Calculated properties

## rocksalt sodium chloride, -1.5% equibiaxial strain in (001)
DFT (LDA) results
volume per atom: 20.1 Å³/atom
experimental value: unstrained NaCl (Fm-3m): volume 22.43 Å³/atom (diffraction)

## cubic scandium zinc carbide (Sc3ZnC) (space group Pm-3m), wavelength: 633, thickness: 10
r²SCAN, from the optical spectrum results
plasma frequency ωp of the free electrons: 2.36 eV

## orthorhombic Cl2ISb (space group Immm)
optB88-vdW results
net spin moment: 0.00 Bohr magnetons per atom

## rhombohedral LaNaPo2 (space group R-3m)
r²SCAN+rVV10 results
E_f: -1.38 eV atom⁻¹

## rutile-type silica
revPBE results
calculated energy gap: 4.70 eV
experimental value: optical gap 8.75 eV (single crystal, 290 K, optical absorption threshold)

## Sc2SCl2 (space group P-3m1)
r²SCAN+rVV10 results
lowest plasma energy ħω_p over all polarisations: 0.35 eV
integrated solar absorptance A_sol of an optically flat surface: 44 %
quasi-static Q_LSPR (−ε1/ε2) at 633 nm: 0.00
R at 633 nm: 49 %

## orthorhombic P2SiTl2 (space group Ibam)
hybrid DFT (HSE06) results
calculated energy gap: 0.00 eV

## monoclinic CrGeMnO6 (space group C2/m)
r²SCAN+U results
calculated density: 5.44 g/cm3

## cubic cadmium manganese oxide (CdMn3O4) (space group Pm-3m)
r²SCAN+U results
volume per atom: 11.6 Å³/atom

## orthorhombic intermetallic Ag2PdSn (space group Pmmn)
DFT (LDA) results
volume per atom: 16.5 Å³/atom

## tetragonal manganese thallium arsenide (Mn4TlAs3) (space group P4/mmm)
DFT (r2SCAN) results
volume per atom: 21.8 Å³/atom

## tetragonal platinum lead phosphide (Pt6Pb2P) (space group I4/mmm)
DFT (r2SCAN) results
volume per atom: 18.0 Å³/atom

## ThCr2Si2-type Ir2Si2Y
DFT (r2SCAN) results
near-Fermi-level density of states (DOS, window half-width ≈ 0.2 eV): 0.309 states/eV per atom
polarization-averaged intraband plasma energy: 4.448 eV
basal-plane Drude plasma energy ħω_p: 3.816 eV
c-axis unscreened plasma energy: 5.498 eV
direction-averaged resistivity scaling figure of merit (ρ0λ): 16.84 10⁻¹⁶ Ω m²
ρλ perpendicular to the c-axis: 21.26 10⁻¹⁶ Ω m²

## cubic potassium hexafluorotantalate (space group Fm-3m)
hybrid DFT (HSE06) results
calculated Eg^dir: 8.84 eV
calculated density: 2.89 g/cm3

## monoclinic intermetallic Mg7Pd (space group C2/m)
DFT (r2SCAN) results
volume per atom: 20.1 Å³/atom

## cubic zinc sulfide, -1% equibiaxial strain in (001)
hybrid DFT (HSE06) results
calculated energy gap: 3.50 eV
experimental value: unstrained ZnS (zinc blende, F-43m): band gap 3.68 eV (direct, bulk)

## trigonal MgSSeZn (space group P3m1)
r²SCAN+rVV10 results
E_f: -1.22 eV atom⁻¹

## triclinic sodium tantalum sulfide (Na8Ta2S9) (space group P-1)
DFT (r2SCAN) results
calculated density: 2.71 g/cm3
decomposition energy (negative if stable): 46 meV/atom
cohesive energy (E_coh): 3.99 eV atom⁻¹

## trigonal barium digermanide (space group P-3m1)
PET-OMAD-S (machine-learned potential) results
volume per atom: 26.9 Å³/atom
experimental value: BaGe2 (I41/amd): volume 27.76 Å³/atom (diffraction)

## tetragonal calcium copper silicide (CaCu2Si2) (space group I4/mmm)
DFT-PBE results
E_f: -0.41 eV atom⁻¹

## orthorhombic vanadium dioxide (space group Pca21)
r²SCAN+U fit to orders, Monte Carlo results
Curie temperature from energy mapping: 248 K

## tetragonal hafnium tantalum carbide (HfTaC2) (space group P4/nmm)
DFT (r2SCAN) results
lowest zone-center optical phonon frequency (negative if imaginary): 113.4 cm-1

## Cs2GeH6 (space group Fm-3m)
PET-MAD-S 1.6+D3(BJ) (machine-learned potential) results
volume per atom: 17.5 Å³/atom

## rhombohedral Cd5Se2Te3 (space group R3m)
r²SCAN+D3 results
calculated density: 5.72 g/cm3

## Cu3TaTe3S (space group R3m)
DFT (r2SCAN) results
calculated density: 6.51 g/cm3
decomposition energy (negative if stable): 2 meV/atom
cohesive energy (E_coh): 4.10 eV atom⁻¹

## trigonal C2HfSi (space group P3m1)
PET-MAD-S 1.6 (machine-learned potential) results
bulk elastic modulus: 168 GPa

## monoclinic indium scandium oxide (InScO3) (space group Cm)
DFT (LDA) results
conduction-band effective mass: 0.39 m_e

## orthorhombic potassium sodium chloride (KNaCl2) (space group Imma)
r²SCAN, of the electrons alone, at long wavelengths results
refraction index: 1.525
Δn: 0.003

## 2H-niobium disulfide (space group P63/mmc), 2D sheet, number of layers: 4
optB88-vdW results
cleavage energy: 0.47 J/m2

## Lu2Hf4O11 (space group C2/m)
DFT (r2SCAN) results
calculated density: 10.22 g/cm3
decomposition energy (negative if stable): 40 meV/atom
cohesive energy (E_coh): 7.64 eV atom⁻¹

## B3 aluminum antimonide, -3% [110] uniaxial strain
MACE-MPA-0 (machine-learned potential) results
volume per atom: 29.5 Å³/atom
experimental value: unstrained AlSb (F-43m): volume 28.86 Å³/atom (diffraction)

## rhombohedral scandium indium nitride (ScInN2) (space group R-3m)
DFT-PBEsol results
ε(0): 42.9